First-principles data

Crystal & Space group & System & expt. & Theory & Remark & Result \\
\hline
n = 3 Ruddlesden–Popper Sr$_4$Ti$_3$O$_{10}$ & - & (110) in-plane biaxial strain of +1.6% & - & PBEsol & - & E$_{strain}$ 6.185 meV atom⁻¹; average in-plane stress (σ$_{xx}$ + σ$_{yy}$)/2 (tensile > 0) 4.835 GPa \\
cubic KSbO$_3$ & - & - & - & r2SCAN & - & shortest Sb–O distance 1.97 Å; shortest K–O distance 2.63 Å \\
YSF & P63/mmc & holes & - & r²SCAN + spin-orbit coupling & - & peak thermoelectric power factor per relaxation time at 300 K 8.8 ×10¹⁰ W/(m K² s); peak thermoelectric power factor per relaxation time at 600 K 21 ×10¹⁰ W/(m K² s); peak thermoelectric power factor per relaxation time at 900 K 32 ×10¹⁰ W/(m K² s) \\
amorphous Zr–Ta–O (17.7 at.% Zr, 13.4 at.% Ta and 68.9 at.% O) & - & - & - & r²SCAN+rVV10 & a learned potential made the glass; this method failed its lab check; its conductivities tend to be low & Allen–Feldman thermal conductivity κ$_{AF}$ at T = 100 K 0.414 W m⁻¹ K⁻¹; Allen–Feldman thermal conductivity κ$_{AF}$ at T = 150 K 0.582 W m⁻¹ K⁻¹; Allen–Feldman thermal conductivity κ$_{AF}$ at T = 200 K 0.706 W m⁻¹ K⁻¹; Allen–Feldman thermal conductivity κ$_{AF}$ at T = 250 K 0.796 W m⁻¹ K⁻¹; Allen–Feldman thermal conductivity κ$_{AF}$ at T = 400 K 0.944 W m⁻¹ K⁻¹; Allen–Feldman thermal conductivity κ$_{AF}$ at T = 500 K 0.990 W m⁻¹ K⁻¹ \\
Ca$_2$NiGe$_2$ (calcium nickel germanide) & #12 & - & - & r²SCAN+rVV10 & - & atomic volume 20.4 A^3/atom \\
Ta-Pd-Ga compound TaPdGa & #107 & - & - & r2SCAN & - & formation energy -0.41 eV atom⁻¹ \\
SrCdIn2Cl6 & P4mm & - & - & r²SCAN+rVV10 & - & V$_{zz}$(In) 0.57 ×10²¹ V/m²; asymmetry parameter of the electric field gradient at In 0.13; magnitude of C$_Q$(In) 10.6 MHz; highest ν$_{NQR}$(In) 1.77 MHz \\
Fe2Co9Pd & P3m1 & -2% uniaxial strain along [0001] & - & MACE-MPA-0 (machine-learned potential) & - & E$_{strain}$ 4.248 meV atom⁻¹; uniaxial stress (tension positive) -5.875 GPa \\
CrPd$_6$Te$_2$ (chromium palladium telluride) & #107 & - & - & r2SCAN & - & V$_{zz}$(Cr) 0.41 ×10²¹ V/m²; asymmetry parameter of the electric field gradient at Cr 0.11; magnitude of C$_Q$(Cr) 1.48 MHz; highest ν$_{NQR}$(Cr) 0.741 MHz \\
NaPtO$_3$ (sodium platinum oxide) & #148 & - & - & HSE06 & - & max abs(m) in Pt atomic spheres 0.32 μ_B; max abs(m) in O atomic spheres 0.18 μ_B \\
C$_{13}$H$_{19}$NO$_7$ & #4 & - & - & r²SCAN + spin-orbit coupling & - & magnitude of the valence-band spin splitting 0.00 meV; spin-orbit-induced spin splitting in the conduction band 0.00 meV \\
Ca$_6$Pb$_2$N (calcium lead nitride) & #225 & - & - & r2SCAN & - & average volume of calcium atoms by Bader partitioning 16.5 Å^3; average volume of lead atoms by Bader partitioning 60.1 Å^3; average volume of nitrogen atoms by Bader partitioning 18.9 Å^3 \\
Cd$_5$STe$_4$ & #166 & - & - & PBEsol & - & density of states N(E) averaged over approximately E$_F$ ± 0.2 eV 0.365 states/eV per atom \\
TlBiPo$_2$ & #166 & at a temperature of 300 K & - & r²SCAN+rVV10 & - & median mean free path of heat-carrying phonons 6.5 nm; v$_{median}$ of heat-carrying phonons 1.3 km s⁻¹; median τ of heat-carrying phonons 4.7 ps \\
tetragonal CsPb$_2$Br$_5$ & - & lattice parameters and atomic positions from r2SCAN+rVV10 & - & HISS & - & computed minimum direct band gap 4.44 eV \\
FeGe$_2$ (iron germanide) & #140 & - & resistivity 167 μΩ cm (single crystal, along c, 295 K, AC resistance bridge) & PBEsol & - & electron-phonon resistivity at 300 K 45.0 uOhm cm \\
Zr$_3$TiO (zirconium titanium oxide) & #221 & - & - & PET-OMat-S (machine-learned potential) & - & lowest Γ-point phonon frequency excluding acoustic modes (imaginary reported as negative) 145.4 cm-1 \\
tetragonal CaWO$_4$ & - & Gd$_\text{Ca}$ & - & r²SCAN with HSE06 band edges & further charges may be stable & number of unpaired non-4f electrons (q = +1) 0.00; number of unpaired non-4f electrons (q = 0) 1 \\
Ca-Mg-Cu compound Ca$_2$MgCu$_2$ & #15 & - & - & r2SCAN & - & density of electronic states at ε$_F$ 0.53 per eV per atom \\
CeYCu$_2$O$_2$Te$_2$ & #99 & - & - & r2SCAN & - & V$_{zz}$(Y) 10.3 ×10²¹ V/m²; asymmetry parameter of the electric field gradient at Y 0.06; V$_{zz}$(Cu) 0.64 ×10²¹ V/m²; asymmetry parameter of the electric field gradient at Cu 0.85; magnitude of C$_Q$(Cu) 3.39 MHz; highest ν$_{NQR}$(Cu) 1.89 MHz \\
MgZn$_3$O$_4$ (magnesium zinc oxide) & #31 & - & - & r2SCAN & - & phonon-induced slope of E$_g$(T) at 300 K without thermal expansion -0.43 meV/K; zero-point vibrational correction to the bandgap without lattice expansion -286 meV; electron-phonon renormalization of the band gap at 300 K (fixed lattice) -356 meV \\
P63/mmc Zr(10-10) on P-1 Fe3Al2Si3(001) & - & - & - & r²SCAN+rVV10 & this method failed a lab check: work of separation & work per unit area to separate the interface into two free surfaces 4.14 J m-2 \\
La-Y-Bi compound La$_4$YBi$_5$ & #87 & - & - & r²SCAN+rVV10 & - & second-order elastic constant C$_{11}$ 119 GPa; second-order elastic constant C$_{12}$ 29.0 GPa; second-order elastic constant C$_{13}$ 14.9 GPa; second-order elastic constant C$_{33}$ 133 GPa; second-order elastic constant C$_{44}$ 19.7 GPa; second-order elastic constant C$_{66}$ 33.8 GPa \\
V3Rh & Pm-3n & - & - & r2SCAN & - & mean vibrational wavenumber of the V sublattice 233 cm-1; mean vibrational wavenumber of the Rh sublattice 176 cm-1 \\